| crystal | space group | system | method | volume [Å³/atom] | measured |
|---|---|---|---|---|---|
| GaCoB2O6 | R-3, rhombohedral | ferromagnetically ordered | DFT-PBEsol | 9 | - |
| AlFe6TaTi2Si2 | Immm, orthorhombic | - | r2SCAN+rVV10 | 12 | - |
| spinel Rh2CuS4 | Fd-3m, cubic | - | rev-vdW-DF2 | 17 | volume = 16.76 Å³/atom (diffraction) |
| chalcopyrite SnMgP2 | - | uniaxial [110] strain of +3.6% | SevenNet-l3i5 (machine-learned potential) | 26 | - |
| SrLiAs | P4/nmm, tetragonal | - | DFT-r2SCAN | 23 | SrLiAs (Pnma): volume = 23.13 Å³/atom (295 K, diffraction) |
| SiS | Pnma, orthorhombic | - | r2SCAN+D4 | 22 | - |
| Al3B2As5 | Imm2, orthorhombic | - | DFT-PBEsol | 19 | - |
| Zn4MgO5 | R-3m, rhombohedral | - | DFT-PBEsol | 10 | - |